Calculated properties

compound, space group, system, method, remark, result, expt.
ordered Hf0.5Zr0.5O2, "I41/a, #88", -, SevenNet-0+D3(BJ) (machine-learned potential), -, average volume per atom 11.3 Å^3/atom, -
cerium copper germanide CeCu2Ge2, "I4/mmm, #139", -, PBE, -, average volume per atom 17.7 Å^3/atom, -
mercuric subsulfate (Hg3O2(SO4)), "Cm, #8", -, r²SCAN+rVV10, -, shear modulus μ 13 GPa; E-modulus 36 GPa, -
In2GaAsTe3, Pmm2, -, HSE06, -, net magnetic moment μ 0.00 μB/atom, -
lithium calcium lead fluoride Li2CaPbF6, "Fm-3m, #225", -, HSE06, -, net magnetic moment μ 0.00 μB/atom, -
calcium cobalt rhodium hydride Ca2CoRhH6, "Fm-3m, #225", -, "phonons alone in r²SCAN, at 300 K", -, electron mean free path λ at room temperature (r2SCAN) 37.5 nm, -
ordered Mg0.75Zn0.25Se, "P3m1, #156", lattice parameters set to Cd3ZnSe4 values, PBE, -, calculated E_gap 1.78 eV, -
barium platinum boride BaPt2B, "P4/mbm, #127", "wavelength: 633, thickness: 10", "PBEsol, from the optical spectrum", -, ħω_p (Drude) 3.33 eV, -
α-calcium, -, -, PBEsol, "doubtful: the average over energy may be far from the value at the Fermi level itself, and can even change the other way", electronic DOS in a window of about ±0.4 eV centered on the Fermi energy 1.169 states/eV per atom, -
hafnium copper antimonide Hf5CuSb3, "P63/mcm, #193", -, r²SCAN+rVV10, -, calculated E_gap 0.00 eV, -
Y2TlAg intermetallic, "Fm-3m, #225", -, PET-OMAD-S (machine-learned potential), -, transverse acoustic velocity vT in polycrystalline form 1.781 km/s; θD^el 204.2 K, -
potassium zinc phosphide KZn4P3, "R-3m, #166", -, r²SCAN+rVV10, -, net magnetic moment μ 0.00 μB/atom, -
w-indium(III) nitride, -, +1.2% isotropic strain within the (0001) plane, PBEsol, -, c44 50.37 GPa; elastic strain energy 3.146 meV atom⁻¹; direction-averaged in-plane stress σip (positive for tension) 2.937 GPa; Poisson's ratio (Voigt–Reuss–Hill average) 0.312; polycrystalline P-wave velocity 5.397 km/s; transverse acoustic velocity vT in polycrystalline form 2.820 km/s, "InN (P63mc): C44 = 55 GPa (film, grazing-incidence inelastic x-ray scattering)"
lithium tetrahydroborate (LiBH4), "F-43m, #216", -, r²SCAN, -, calculated E_gap 6.99 eV, -
HfZr3C4, Pm-3m, -, LDA, doubtful: it includes the strain energy of another functional's geometry, heat of formation -0.99 eV atom⁻¹, -
γ-tungsten(VI) oxide, -, -, PBE, doubtful, average electron effective mass 0.35 mₑ, "electron mass = 0.9 m_e (298 K, approximate value)"
ordered KO3Br0.5Cl0.5, "R3m, #160", -, SevenNet-0 (machine-learned potential), -, θD^el 164.8 K, -
M'-yttrium tantalate, "P2/c, #13", -, HSE06, -, calculated minimum direct energy gap 6.15 eV; theoretical density 7.53 g/cm³, "YTaO4 (C2/c): optical gap = 5.0 eV (single crystal, absorption edge from Tauc plots of polarized transmittance); YTaO4 (M' monoclinic, P2/c): density = 7.55 g/cm³ (lightly doped phosphor)"
BaInAsS, "Cmc21, #36", -, r²SCAN, -, calculated minimum direct energy gap 0.89 eV, -
CuInTe2, I-42d, -, PET-OMAD-S (machine-learned potential), -, bulk modulus B0 48 GPa, bulk modulus = 36 GPa (chalcopyrite)
iron(II) disulfide (FeS2), "Pa-3, #205", lattice parameters set to RuS2 values, HSE06, doubtful, calculated min. direct gap 2.168 eV, -
Fe2NiIrPt intermetallic, "Cm, #8", -, r²SCAN, -, theoretical density 14.09 g/cm³; formation energy with respect to competing phases 109 meV atom⁻¹; cohesive energy (E_coh) 5.49 eV atom⁻¹; density of states at the Fermi level 0.65 per eV per atom, -
potassium thallium germanide KTlGe, "P63/mmc, #194", -, r²SCAN+rVV10, -, average volume per atom 32.4 Å^3/atom, -
W3P2Se6F6, P321, "gap: HSE06, wavelength: 589, thickness: 500", "r²SCAN with spin-orbit coupling, by independent particles and with the shift to HSE06's gap", -, variation of the optical absorption onset with polarisation (SOC included) 1.20 eV; solar cell efficiency limit η_max at 500 nm absorber thickness including spin-orbit interaction 25.5 %; high-frequency dielectric constant in the independent-particle approximation with spin-orbit coupling 6.83, -